Simulation summary

compound; symmetry; case; experiment; theory; remark; result
tetragonal Fr₂NpS₄; I4/mmm; -; -; r²SCAN+rVV10; -; cell volume per atom 33.5 Å³ per atom
2H-WSe2; P63/mmc; -; formation enthalpy = -185.3 kJ/mol (298 K); PET-OMat-S+D3(BJ) (machine-learned potential); -; formation energy -0.56 eV/atom
rhombohedral ordered Cd₀.₈Hg₀.₂Se; R3m; -; -; MACE-MPA-0+D3(BJ) (machine-learned potential); -; lowest zone-center optical phonon frequency (negative if imaginary) 16.85 cm⁻¹
orthorhombic CsDyZnTe₃; Cmcm; -; -; r²SCAN+rVV10 and r²SCAN; -; "dimensionless Fröhlich hole–phonon coupling constant 1.60; E_b (hole polaron) 27 meV; polaronic hole mass 0.59 m₀; effective longitudinal optical phonon frequency 17 meV"
HfZrIr4Ga2; Cmmm; -; -; DFT-LDA; doubtful: it includes the strain energy of another functional's geometry; formation energy -0.77 eV/atom
orthorhombic Ba₂Ge₂Te₅; Pna2₁; vacant tellurium site, site at 0.08 0.7 0.55, multiplicity 4, Wyckoff letter a; -; DD-RSH-CAM; "further charges may be stable; From another starting structure this defect rearranged the whole cell, so a lower form exists, its energies are upper limits, and its levels may be wrong"; "transition level ε(2+/0) measured from the VBM 0.56 eV; transition level ε(2+/0) measured down from the CBM 0.93 eV"
monoclinic ZnAu₂F₈; P2₁/c; fluorine self-interstitial, at the defect's most favorable μ limit; -; r²SCAN with HSE06 band edges; -; "formation energy (charge 0, Fermi level at VBM) 1.83 eV; formation energy (charge -1, Fermi level at VBM) 3.94 eV"
SrV4O8; C2/m; -; -; r²SCAN+U; -; effective mass of electrons 3.80 m₀